Calculated properties

## cubic perovskite SrFeO3 (space group Pm-3m)
HSE06 results
max. atomic spin moment m_s: 3.630 μB
experimental value: ordered moment = 2.96 μB (for Fe, at 2 K, by neutron diffraction, on a single crystal)